First-principles data

Within GGA-PBEsol, D022 titanium trialuminide (TiAl3) is found to have an entropy at 298.15 K of 89.44 J/(mol K). In the lab, it shows a standard entropy of 94.56 J/(mol K) (298 K). Within PET-OMAD-S (machine-learned potential), α-quartz SiO2 in P3221 is found to have an entropy at 298.15 K of 44.58 J/(mol K). Experiment gives it a standard entropy of 41.4 J/(mol K) (quartz, 298 K, calorimetry). the calcium gallium tin hydride CaGaSnH in #156 was studied in PET-OMAD-S (machine-learned potential), where its entropy at 298.15 K equals 123.80 J/(mol K). Within PET-OMAD-S (machine-learned potential), the yttrium scandium aluminum nitride Y2ScAlN4 in #166 is found to have an entropy at 298.15 K of 146.00 J/(mol K). RuIr intermetallic in #187 was studied in PET-OMAD-S (machine-learned potential), where its entropy at 298.15 K equals 60.62 J/(mol K). silver subfluoride (Ag2F) in P-3m1 was studied in GGA-PBEsol, where its entropy at 298.15 K equals 116.88 J/(mol K). rhodium aluminide (RhAl) in #194 was studied in PET-OMAD-S (machine-learned potential), where its entropy at 298.15 K equals 55.32 J/(mol K). Within PET-OMAD-S (machine-learned potential), elemental silicon-II (Si) is found to have an entropy at 298.15 K of 25.83 J/(mol K). When Si (Fd-3m) is measured, the standard entropy is 18.8 J/(mol K) (298.15 K, evaluated compilation). Within PET-OMAD-S (machine-learned potential), NaYSe2 in R-3m is found to have an entropy at 298.15 K of 151.32 J/(mol K). KZnP in P63/mmc was studied in PET-OMAD-S (machine-learned potential), where its entropy at 298.15 K equals 106.17 J/(mol K). Within GGA-PBEsol, Os in P63/mmc (at 1.5 GPa) is found to have an entropy at 298.15 K of 31.55 J/(mol K). Measurements on Os (P63/mmc) at ambient pressure find a standard entropy of 32.6 J/(mol K) (298.15 K). Within PET-OMAD-S (machine-learned potential), L11 NiCu is found to have an entropy at 298.15 K of 57.40 J/(mol K). K2PtBr4 in P4/mmm was studied in GGA-PBEsol, where its entropy at 298.15 K equals 328.09 J/(mol K). BAl3As4 in #160 was studied in GGA-PBEsol, where its entropy at 298.15 K equals 204.72 J/(mol K). Within PET-OMAD-S (machine-learned potential), AuPd2In in P-3m1 is found to have an entropy at 298.15 K of 165.40 J/(mol K). Within GGA-PBEsol, the zirconium molybdenum carbide ZrMoC2 in #187 is found to have an entropy at 298.15 K of 66.24 J/(mol K). In2PAs in #156 was studied in PET-OMAD-S (machine-learned potential), where its entropy at 298.15 K equals 144.32 J/(mol K). InGaN2 in R3m was studied in GGA-PBEsol, where its entropy at 298.15 K equals 78.84 J/(mol K). Within GGA-PBEsol, the tantalum molybdenum carbide TaMoC2 in #164 is found to have an entropy at 298.15 K of 80.32 J/(mol K). α-calcium metal (Ca) was studied in GGA-PBEsol, where its entropy at 298.15 K equals 42.29 J/(mol K). As measured, it has a standard entropy of 41 J/(mol K) (298 K). sodium hydrogen fluoride (NaHF2) in #166 was studied in GGA-PBEsol, where its entropy at 298.15 K equals 87.64 J/(mol K). In the lab, it shows a standard entropy of 90.9 J/(mol K) (298 K). Within PET-OMAD-S (machine-learned potential), tetragonal barium dioxide (BaO2) is found to have an entropy at 298.15 K of 90.66 J/(mol K). In experiments on it, the standard entropy is 22.62 cal/(mol K) (298 K). Within GGA-PBEsol, SrMg2Sb2 in P-3m1 is found to have an entropy at 298.15 K of 188.20 J/(mol K). Within PET-OMAD-S (machine-learned potential), the potassium palladium carbide K2PdC2 in #164 is found to have an entropy at 298.15 K of 169.40 J/(mol K).